Computed values

Formula & Space group & Case & Theory & Remark & Result & experiment \\
\hline
ScSbSeTe$_{2}$ & P1 & - & r2SCAN+rVV10 & - & calculated largest energy gap near the Fermi level 0.550 eV; calculated energy gap between occupied and unoccupied states 0.550 eV & - \\
SrGeF & R-3m & - & r2SCAN & - & formation energy -2.37 eV atom⁻¹ & - \\
Pd$_{6}$TiLa & P4/mmm & - & r2SCAN & - & number of electrons in occupied 5d states per La atom 2.3; occupied La 5d band center relative to the Fermi level -3.08 eV; number of electrons in occupied 4f states per La atom 0.3; occupied La 4f band center relative to the Fermi level -2.69 eV; number of electrons in occupied 3d states per Ti atom 2.6; occupied Ti 3d band center relative to the Fermi level -2.67 eV & - \\
IrRh$_{3}$ & I4/mmm & - & r2SCAN & - & D$_{calc}$ 15.05 g/cc; ΔE vs. competing phases 3 meV atom⁻¹; cohesive energy per atom 5.88 eV atom⁻¹; D(E$_{F}$) 1.10 per eV per atom & - \\
Pt$_{4}$Mg$_{2}$SrSi$_{4}$ & I$\bar{4}$2m & at 5 GPa & HSE06 & - & average DOS within approximately ±0.4 eV of the Fermi level 0.224 states/eV per atom & - \\
Y6AgAl2 & Immm & - & r2SCAN & - & bulk modulus B$_{0}$ 52 GPa & - \\
MnV2O4 & P1 & - & r2SCAN+U & - & average volume per atom 11.1 Å3/atom & MnV2O4 (Fd-3m): volume = 11.04 Å³/atom (diffraction) \\
Ti2NbPt3 & Imma & - & r2SCAN & - & electric field gradient (EFG) V$_{zz}$ at niobium nuclei 0.82 ×10²¹ V/m²; Nb quadrupolar coupling constant C$_{Q}$ (absolute value) 6.37 MHz; highest-frequency Nb NQR line 1.06 MHz & - \\
Zn$_{3}$SrRb$_{2}$F$_{12}$ & R$\bar{3}$m & - & HSE06 & - & largest magnitude of the magnetisation integrated over one Zn-centred atomic sphere 0.21 μB; largest magnitude of the magnetisation integrated over one F-centred atomic sphere 0.16 μB & - \\
C6H5IN2 & P-1 & - & rVV10 & - & lowest zone-center optical phonon frequency (negative if imaginary) 30.27 cm⁻¹ & - \\
AgSn$_{2}$P$_{3}$O$_{12}$ & R$\bar{3}$c & - & r2SCAN & - & bulk modulus B$_{0}$ 138 GPa & - \\
FePd & Pm$\bar{3}$m & - & EAM (force field) & not the ground state; without LO-TO splitting & highest Γ-point phonon frequency 226 cm⁻¹ & - \\
SrCa5Ga6 & Cmmm & - & r2SCAN & - & ratio of absorption cross-section to particle volume for a small sphere suspended in water at wavelengths of 400 to 700 nm 25 μm²/μm³; ratio of absorption cross-section to particle volume for a small sphere suspended in water at wavelengths of 700 to 1350 nm 5.3 μm²/μm³ & - \\
Sr$_{3}$Cs$_{4}$Br$_{10}$ & I4/mmm & - & r2SCAN+rVV10 & - & E$_{hull}$ 42 meV atom⁻¹; cohesive energy per atom 3.63 eV atom⁻¹; D$_{calc}$ 3.68 g/cc & - \\
GeO & P2$_{1}$2$_{1}$2$_{1}$ & 300 K & r2SCAN & - & phonon frequency at 50% of cumulative κ$_{lat}$ (grain size 100 nm) 55 cm⁻¹; phonon frequency at 90% of cumulative κ$_{lat}$ (grain size 100 nm) 183 cm⁻¹ & - \\
A15 V$_{3}$Ge & - & - & MS2 & - & net magnetization 0.12 μB per atom & - \\
Ag$_{2}$KCs$_{2}$Br$_{7}$ & I4/mmm & - & r2SCAN+rVV10 & - & ratio of absorption cross-section to particle volume for a small sphere suspended in water at wavelengths of 400 to 700 nm 10 μm²/μm³; ratio of absorption cross-section to particle volume for a small sphere suspended in water at wavelengths of 700 to 1350 nm 29 μm²/μm³ & - \\
Be$_{3}$ZnTe$_{4}$ & P$\bar{4}$3m & - & r2SCAN & signs depend on the cell's orientation & second-order NLO tensor element d$_{14}$ 15.8 pm/V & - \\
Cu$_{2}$MnMgN & P4/mmm & - & r2SCAN & - & average DOS within approximately ±0.4 eV of the Fermi level 0.346 states/eV per atom; maximum spin magnetic moment on a single atom 3.140 μB & - \\
GaPt$_{9}$Mn$_{2}$ & P4/mmm & - & r2SCAN & - & worst-axis resistivity scaling figure of merit ρ$_{0}$ × λ 12.0 ×10⁻¹⁶ Ω m²; current spin polarisation P 9 % & - \\
Sr3As4 & Fdd2 & Te on As's site, site 16b at 0.09 0.33 0.48 & r2SCAN+rVV10 with HSE06 band edges & - & zero-phonon energy for electron capture at a centre of charge +1 0.61 eV; relaxation energy for electron capture in charge state +1 0.34 eV; mean phonon energy E$_{ph}$ for capture of an electron by the +1 charge state 16 meV; lower-bound estimate of the Huang–Rhys parameter S for electron trapping in charge state +1 20.8; classical nonradiative multiphonon (NMP) barrier for electron capture in charge state +1 0.06 eV & - \\
AgCuCdSiSe4 & I-4 & - & PBEsol & - & single-crystal elastic constant C33 75.80 GPa; single-crystal elastic constant C44 27.08 GPa; ν (Hill average) 0.359; polycrystalline P-wave velocity 4.029 km s⁻¹; transverse sound velocity v$_{t}$ of the polycrystalline aggregate 1.891 km s⁻¹; Θ$_{D}$ (elastic) 221.7 K & - \\
Al$_{2}$S$_{3}$ & I4$_{1}$md & in the unit cell of Al$_{2}$Se$_{3}$ & evGW0@r2SCAN & - & calculated lowest direct bandgap 5.208 eV & unstrained Al2S3 (P61): band gap = 4.1 eV \\
MnBiBa$_{2}$O$_{6}$ & Fm$\bar{3}$m & - & r2SCAN+U & - & ratio of absorption cross-section to particle volume for a small sphere suspended in water at wavelengths of 400 to 700 nm 22 μm²/μm³; ratio of absorption cross-section to particle volume for a small sphere suspended in water at wavelengths of 700 to 1350 nm 14 μm²/μm³ & - \\
CdCsN$_{3}$O$_{6}$ & R3 & S atom occupying a N lattice site, doped with 8.33% sulfur & LDA & - & net spin magnetisation per cell 1 μB; maximum spin magnetic moment on a single atom 0.438 μB & - \\
W$_{2}$O$_{11}$P$_{2}$ & Pnma & Cl atom occupying an O lattice site, 4c site (0.49, 0.25, 0.11), most favorable growth conditions for this defect & r2SCAN with HSE06 band edges & further charges may be stable & charge-state +1 formation energy (E$_{F}$ at the VB maximum) -2.85 eV & - \\
Ga$_{4}$NdNaSe$_{8}$ & Fddd & - & r2SCAN+rVV10 & - & average electron effective mass 0.61 m0 & - \\
RuN2 & Pnnm & at 300 K & r2SCAN & metallic, and in good metals electrons carry most of the heat; the lattice part leaves out scattering by electrons, so may be too high & Wiedemann–Franz electronic thermal conductivity at 300 K 23 W/m-K; lattice thermal conductivity along the a axis 24 W/m-K; b-direction phonon thermal conductivity k$_{ph}$ 41 W/m-K; lattice thermal conductivity κ$_{l}$ in the c direction 25 W/m-K & - \\
MgKAsO$_{4}$ & C2 & - & PBEsol & - & average volume per atom 17.6 Å3/atom & - \\
Zn3In2O6 & R3m & - & HSE06 & - & calculated min. direct gap 2.23 eV; calculated band gap with SOC 2.21 eV & Zn3In2O6 (lamellar, wurtzite-type ZnO slabs interspersed with InO3 lamella, R-3m): band gap = 2.6 eV \\
ordered Mg$_{0.4}$Cd$_{0.6}$Se & I$\bar{4}$m2 & Ge atom occupying a Se lattice site & the study of a defect (r2SCAN+rVV10, against HSE06's band edges, with one trapped carrier's self-interaction removed) & - & defect formation energy at mid-gap under the most favorable growth conditions 2.29 eV & - \\
Ga$_{12}$Mg$_{17}$ & I$\bar{4}$3m & - & r2SCAN & - & absorptive part of the interband relative permittivity at 3 eV 8.5; absorptive part of the interband relative permittivity at 5 eV 1.7 & - \\